First-principles data

Formula & Space group & System & measured & Method & Remark & Result \\
\hline
Cu$_2$KIBr$_2$ & P2$_1$/m & - & - & r²SCAN+rVV10 shifted to the HSE06 gap & - & refractive index at long wavelengths 2.00; electronic permittivity 3.99; refractive index at 589 nm 2.06; birefringence at long wavelengths 0.062; birefringence at 589 nm 0.080; Abbe number 20 \\
Ti4Nb2In3N3 & C2/c & - & - & r2SCAN meta-GGA & - & formation energy -1.04 eV/atom \\
Sn$_2$Mg$_2$As$_3$P & C2 & - & - & r²SCAN + SOC & - & undoped Seebeck coefficient with scattering by density of states (600 K) -968 μV/K; undoped Seebeck coefficient with scattering by density of states (900 K) -642 μV/K \\
C5H11NO5 & Cc & - & - & r²SCAN+rVV10 & - & energy above hull 112 meV/atom; cohesive energy 4.44 eV/atom; density 1.57 g/cm³ \\
Ga$_3$PdIr$_2$ & P4/mmm & - & - & r2SCAN meta-GGA & - & lattice constant a 2.915 Å; lattice constant c 9.971 Å; density 13.72 g/cm³; mean distance to the nearest neighbour 2.631 Å; shortest distance from Ga to its first shell of neighbours 2.613 Å; longest distance from Ga to its first shell of neighbours 3.248 Å \\
TlHF$_2$ & P6$_3$/mmc & - & - & r2SCAN meta-GGA & - & elastic constant C13 23.56 GPa; elastic constant C33 35.11 GPa; elastic constant C44 0.44 GPa; Poisson's ratio (Hill average) 0.470; longitudinal speed of sound in a polycrystal 2.284 km/s \\
1T-TaTe2 & P-3m1 & - & TaTe2 (C2/m): volume = 26.32 Å³/atom (diffraction) & vdW-DF-C09 & - & volume 26.4 Å³/atom \\
Au$_2$InSb & Pm & - & - & DFT (PBEsol) & - & lowest optical phonon at the zone centre (negative if imaginary) 39.17 cm⁻¹ \\
V2(PO4)3 & P21/c & - & - & r²SCAN+U shifted to the HSE06 gap & - & refractive index at long wavelengths 2.14; electronic permittivity 4.56; refractive index at 589 nm 2.54; birefringence at long wavelengths 0.042; birefringence at 589 nm 0.200; onset of direct absorption at 1 per μm 2.04 eV \\
Cu2InSnS4 & I-42m & - & - & r2SCAN meta-GGA & - & plasma frequency 1.90 eV; rms Fermi velocity 2.88 ×10⁵ m/s; resistivity times mean free path 39.6 ×10⁻¹⁶ Ω m²; lowest plasma frequency 1.32 eV; highest plasma frequency 2.14 eV; resistivity times mean free path along best axis 32.7 ×10⁻¹⁶ Ω m² \\
W$_2$Nb$_2$Se$_5$Te$_3$ & P1 & Bi on the Te site (site 3 of 3), 1 of 6 replaced & - & DFT-LDA & doubtful: it includes the strain energy of another functional's geometry & substitution energy 0.85 eV \\
Sn$_2$Ca$_3$O$_7$ & Cmc2$_1$ & - & - & r2SCAN meta-GGA & - & highest polar longitudinal frequency 707 cm-1 \\
CdPb$_3$S$_2$Se$_2$ & R3m & -4.5% [11$\bar{2}$0] uniaxial strain, lateral dimensions fixed & - & HSE06 hybrid DFT & - & lowest optical phonon at the zone centre (negative if imaginary) 34.09 cm⁻¹ \\
AuPtPd & C2/m & - & - & r2SCAN meta-GGA & - & unscreened plasma energy of free electrons 4.88 eV; least unscreened plasma energy over polarisations 3.89 eV; plasmonic quality −ε1/ε2 at 633 nm 0.85; sunlight absorbed by an opaque piece 27 %; daylight through a 10 nm film 24 %; width of hyperbolic range 0.00 eV \\
chalcopyrite GaInAs$_2$ & - & - & Ga0.5In0.5As (alloy): band gap = 0.8 eV (polycrystal, 100 K, direct, n = 5e16 to 2.5e18 cm-3, photoconductivity) & HSE06 with spin-orbit coupling & - & calculated band gap 0.74 eV \\
MgHg2Se3 & Imm2 & - & - & AMSET without the carriers' screening of phonons (r²SCAN's bands fitted to HSE06's, with spin-orbit coupling) & - & mobility of electrons at 900 K by AMSET 88 cm²/(V s); peak power factor with electrons at 900 K by AMSET 3.5 μW/(cm K²); Seebeck coefficient with 10¹⁹ electrons per cm³ at 900 K by AMSET -168 μV/K; peak figure of merit with electrons at 900 K for an assumed lattice 0.26; mobility of electrons at 900 K by AMSET along the second-best axis 84 cm²/(V s); rate at which polar phonons scatter electrons in the pure crystal at 900 K 156.2 per ps \\
CuBiKCl$_6$ & C2 & - & - & r²SCAN+rVV10 & - & electron mass (at 4° from [101]) 4.5 m_e; electron mass (along b) 7.3 m_e; electron mass (at 7° from [10−1]) 14 m_e \\
GaInN$_2$ & R3m & at 4 GPa & In0.5Ga0.5N (alloy, wurtzite, P63mc): band gap = 1.75 eV (film, 295 K, optical absorption) & HSE06 hybrid DFT & - & calculated band gap 1.36 eV \\
TiVN & P4/nmm & - & - & DFT (PBEsol) & - & lowest optical phonon at the zone centre (negative if imaginary) 188.6 cm⁻¹; resistivity from phonons at 300 K (in the basal plane) 13.14 μΩ cm; resistivity from phonons at 300 K (along c) 21.07 μΩ cm; electron-phonon coupling constant λ 0.293; electrons' mean free path at 300 K 8.431 nm \\
Li$_2$SOH$_2$ & Pmn2$_1$ & - & - & r²SCAN+rVV10 & - & mean electron effective mass 0.72 m_e \\
C2/m CuNbO3(021) on P4/nmm NaMgAs(101) & - & - & - & r²SCAN+rVV10 with HSE06 band edges & - & valence offset (film less substrate) -1.64 eV; conduction offset (film less substrate) -1.16 eV \\
YAsS4 & P-1 & - & - & r²SCAN+rVV10 & - & elastic constant (C11) 73.7 GPa; elastic constant (C12) 8.2 GPa; elastic constant (C13) 14.6 GPa; elastic constant (C22) 61.1 GPa; elastic constant (C23) 7.6 GPa; elastic constant (C33) 24.7 GPa \\
PtIr$_2$ & P$\bar{3}$m1 & - & - & HSEsol & - & density of states within about 0.2 eV of the Fermi level 0.813 states/eV per atom; mean Fermi velocity 6.581 10⁵ m/s \\
VMgF$_6$ & C2/m & ε$_{biax}$ = +1% in the (100) plane & - & HSE06 hybrid DFT & - & largest spin moment on one atom 0.822 μB; energy relative to the unstrained cell 0.559 meV/atom; mean in-plane stress, positive in tension 0.673 GPa \\
GeSb$_2$Te$_4$(0001) (R$\bar{3}$m)/BaWO$_4$(101) (I4$_1$/a) interface & - & - & - & r²SCAN+rVV10 & - & work of separation 0.280 J/m²; shortest distance across 3.27 Å; interface dipole 0.413 eV \\
AlZn$_2$Mo & P4/mmm & - & - & r2SCAN meta-GGA & - & states at the Fermi level 0.49 per eV per atom \\
SrVSeO6 & P-31c & - & - & r2SCAN meta-GGA & - & net magnetic moment 0.00 μB/atom \\
In$_2$BaO$_4$ & P2$_1$/c & neutral O vacancy, 4e (0.28, 0.2, 0.82), O-rich environment & - & r2SCAN meta-GGA & - & unrelaxed formation energy 4.32 eV; change of net moment 0.0 μB \\
YCu4Al8 & I4/mmm & - & - & r2SCAN meta-GGA & - & states at the Fermi level per eV per atom of its element (Y 4d) 0.58; states at the Fermi level per eV per atom of its element (Cu 3d) 0.067; states at the Fermi level per eV per atom of its element (Al 3p) 0.18 \\
C$_9$H$_9$ClN$_2$O$_2$ & P$\bar{1}$ & - & - & r²SCAN+rVV10 & - & energy above hull 315 meV/atom; cohesive energy 4.84 eV/atom; density 1.62 g/cm³ \\
FeMg$_2$SrH$_8$ & P$\bar{3}$m1 & p-type transport & - & r²SCAN + SOC & The holes are so heavy that they may hop rather than move in bands, which the calculation assumes & Seebeck coefficient at 600 K (doping 1e+18 per cm³) 866 μV/K; Seebeck coefficient at 600 K (doping 1e+19 per cm³) 667 μV/K; Seebeck coefficient at 600 K (doping 1e+20 per cm³) 469 μV/K; Seebeck coefficient at 600 K (doping 1e+21 per cm³) 271 μV/K \\
V$_6$Sr$_8$O$_{19}$ & C2 & - & - & HSE06 hybrid DFT & - & electronic permittivity 4.90; refractive index 2.21; birefringence 0.063; reflectance below the gap 0.143; electronic polarisability 57.0 Å³ per formula unit \\